Within r2SCAN meta-GGA, the Zr-Pd-Pt-Al compound Zr₃PdPt₂Al₃ (#189) is found to have a L* (CIELAB colour) of 81, a redness (a*) of -1, a CIE b* of 5 and a chroma C* of 5.
Cd4TeSeS2 (I-42m) was studied in r2SCAN+rVV10, where its Pugh's ductility index (B/G) equals 3.74, its speed of longitudinal sound waves equals 3.73 km/s, its shear wave velocity equals 1.66 km/s, its Debye-averaged speed of sound equals 1.87 km/s, its θ_Debye equals 183 K and its minimum lattice contribution to the thermal conductivity equals 0.42 W/mK.
CuScSnSe2S (Cmcm) was studied in r2SCAN meta-GGA (remark: has imaginary modes), where its maximum imaginary frequency in the phonon spectrum (given as negative) equals -54 cm⁻¹, its highest phonon frequency ω_max equals 294 cm⁻¹ and its maximum ωLO(Γ) equals 294 cm⁻¹.
Within r2SCAN+rVV10, GeS (#156) is found to have an effective hole mass parallel to the ab plane of 2.4 m_0 and an effective hole mass along the crystallographic c axis of 0.22 m_0. As measured, GeS (orthorhombic layered, Pnma) has a hole mass of 1.59 m_e (along b, 77 K, ARPES) and a hole mass of 2.44 m_e (along c, 77 K, ARPES).
ThNbN₃ (thorium niobium nitride) (#63) was studied in r2SCAN meta-GGA, where its minimum anti-site pair energy equals 2.67 eV.
the Zr-Ti compound Zr₄Ti₃ (#176) was studied in r2SCAN meta-GGA, where its unscreened free-electron (Drude) plasma energy equals 2.24 eV, its lowest unscreened intraband plasma energy over electric-field directions equals 1.84 eV, its lowest-energy plasmon equals 9.63 eV, its −ε1/ε2 at 633 nm equals 0.07, its solar absorptivity of the opaque material equals 37 % and its T_vis of a 10 nm film equals 17 %.
Within r2SCAN + SOC, Ge₃O₄ (#55) is found to have a valence-band spin-splitting energy of 0.00 meV, a linear spin-splitting coefficient for holes of 0.00 eV Å, a conduction band spin-splitting energy of 0.00 meV and a SOC-induced spin-splitting parameter α (conduction band) of 0.00 eV Å.
Within r2SCAN meta-GGA, Mg3UN4 (I4/mmm) is found to have an E_hull of 0.0 meV/atom, a cohesive energy Ec of 5.03 eV per atom, a ρ of 6.67 g/cm3 and a DFT+SOC formation energy of -1.339 eV per atom.
TlGaZrCl6 (P-31c) was studied in r2SCAN+rVV10, where its average volume per atom equals 30.6 Å³/atom.
EuOBr (#129) was studied in r2SCAN+rVV10, where its real permittivity ε′ at 633 nm equals 4.0 and its ε″(633 nm) equals 0.80.
Within DFT-LDA, Sc₂InYN₄ (scandium indium yttrium nitride) (#10) is found to have a calculated smallest valence-to-conduction band gap at the same k-point of 0.697 eV.
sillenite Bi₁₂BO₂₀ was studied in r2SCAN meta-GGA, where its average volume per atom equals 15.3 Å³/atom.
elpasolite Cs₂NaErF₆ was studied in r2SCAN meta-GGA (remark: 4f levels left out), where its E_hull equals 0.0 meV/atom and its ρ equals 5.22 g/cm3.
Cu₂Ni₂O₅ (copper nickel oxide) (#12) was studied in r2SCAN+U, where its calculated direct band gap equals 0.66 eV.
Within HSE03, Ba₂GeS₃ (#15) (on the lattice of Sr2GeS3) is found to have a calculated Eg of 2.06 eV.
Ba₄Mn₂Ta₂O₁₁F (#131) was studied in r2SCAN meta-GGA, where its enthalpy of formation equals -3.08 eV per atom.
Within r2SCAN meta-GGA, GeRuSe (Pmn21) (remark: signs depend on the cell's orientation) is found to have a piezoelectric modulus e15 of 0.10 C/m², a piezoelectric modulus e24 of 0.63 C/m², a piezoelectric modulus e31 of 0.31 C/m², a piezoelectric modulus e32 of 0.56 C/m² and a piezoelectric modulus e33 of 0.77 C/m².
Li2AcAlSe3S (Cm) was studied in GGA-PBEsol, where its bulk elastic modulus equals 52 GPa.
Heusler TiCo₂Ge (+2% biaxial strain in the (110) plane, other dimensions held) was studied in r2SCAN meta-GGA, where its mean NN distance equals 2.529 Å, its shortest Ge nearest-neighbour distance equals 2.528 Å and its longest Ge bond length in the first coordination shell equals 2.565 Å.
CaSb₂ (calcium antimonide) (#62) was studied in r2SCAN+rVV10, where its density of states at the Fermi level with spin-orbit coupling equals 0.18 per eV per atom.
Within r2SCAN meta-GGA, the (010) facet of BaSb₂B₄O₁₂ (#15) (terminated by 2 O, with Ba (out of BaB₂), 2 B (out of BaB₂), 2 O and 2 O beneath, from the bulk band edges) is found to have a surface EA of 4.09 eV.
Within r2SCAN meta-GGA, GeO₂ (#33) (remark: signs depend on the cell's orientation) is found to have an electro-optic tensor element r33 of -1.44 pm/V, an electro-optic tensor element r23 of 1.17 pm/V, an electro-optic tensor element r13 of 1.15 pm/V, an electro-optic tensor element r51 of 0.78 pm/V and an electro-optic tensor element r42 of 0.46 pm/V.
amorphous Co64B26Si10 was studied in r2SCAN meta-GGA (remark: a learned potential made the glass), where its mass density equals 7.66 g/cm3.
Within r2SCAN meta-GGA, CuScOS (P2221) is found to have a S 3p orbital occupancy per atom of 4.9 and a sulfur 3p band centre (filled states only, valence band top at zero) of -3.02 eV.
Within r2SCAN meta-GGA, the Y-Mg-Zn-Ga compound Y₂MgZn₃Ga₄ (#115) is found to have an average partial charge on yttrium by Bader partitioning of 1.65 e, an average partial charge on magnesium by Bader partitioning of 1.53 e, an average partial charge on zinc by Bader partitioning of -0.48 e and an average partial charge on gallium by Bader partitioning of -0.84 e.
Within r2SCAN meta-GGA, the La-In-Ga compound La₈In₂Ga (#71) is found to have an enthalpy of formation of -0.36 eV per atom.
Within HSE06 hybrid DFT, cryolite-type K₃DyF₆ (remark: 4f levels left out) is found to have a calculated direct band gap of 8.80 eV and a calculated energy gap including spin-orbit interaction of 8.70 eV.
the Sc-Co-Al compound ScCo₅Al₄ (#123) was studied in r2SCAN meta-GGA, where its ħω_p equals 3.15 eV, its rms electron group velocity at EF equals 4.12 ×10⁵ m/s, its bulk resistivity × electron mean free path equals 22.3 ×10⁻¹⁶ Ω m², its minimum plasma frequency equals 2.80 eV, its maximum plasma energy ħω_p equals 3.32 eV and its figure of merit ρλ along the optimal transport axis equals 20.8 ×10⁻¹⁶ Ω m².
Within HSE06 hybrid DFT, Y₃Cu₂CmO₈ (#99) is found to have a calculated direct band gap of 2.55 eV.
Within r2SCAN meta-GGA, the Hf-Au-Ga compound Hf₂AuGa₂ (#127) is found to have a L* (CIELAB colour) of 75, a redness (a*) of 1, a CIE b* of 2 and a chroma C* of 2.
Within r2SCAN meta-GGA, the (001) surface of MgTi5O10 (P21/m) (ending in 2 O over O) is found to have a surface energy of 0.93 J/m².
Within PET-OMat-S (machine-learned potential), PtCuPTe₂ (#36) (-2% biaxial strain in the (100) plane) is found to have a strain energy Es of 7.667 meV/atom and an average in-plane stress (tensile positive) of -2.865 GPa.